DFT results

Task: estimate the r2SCAN result for LiSm2OsO6 [P21/c] (at 600 K).
Answer: lattice thermal conductivity 2.0 W/(m K), isotopically pure lattice thermal conductivity 2.0 W/(m K), lattice thermal conductivity in 100 nm grains 1.7 W/(m K), lattice thermal diffusivity 0.61 mm²/s, isochoric heat capacity 3.27 MJ/(m³ K) and heat capacity weighted anharmonic linewidth percent of frequency 7.6

As measured, YPO4 (I41/amd) has a thermal conductivity of 12.02 W/(m K) (polycrystal, 98% dense, 293 K, from thermal diffusivity and specific heat).
Task: estimate the r2SCAN result for xenotime YPO4 [I41/amd] (at 300 K).
Answer: lattice thermal conductivity (a) 15 W/(m K), lattice thermal conductivity (b) 15 W/(m K) and lattice thermal conductivity (c) 23 W/(m K)

Task: estimate the r2SCAN result for trigonal GaSrGeH [P3m1, #156] (300 K).
Answer: lattice thermal conductivity (a) 9.9 W/(m K), lattice thermal conductivity (b) 9.9 W/(m K) and lattice thermal conductivity (c) 6.1 W/(m K)

Q: What does r2SCAN+rVV10 give for monoclinic YBa2Se3 [C2/m, #12] (300 K) (remark: metallic, and in good metals electrons carry most of the heat; the lattice part leaves out scattering by electrons, so may be too high)?
A: The lattice thermal conductivity (a) is 5.9 W/(m K), the lattice thermal conductivity (b) is 5.4 W/(m K) and the lattice thermal conductivity (c) is 5.6 W/(m K).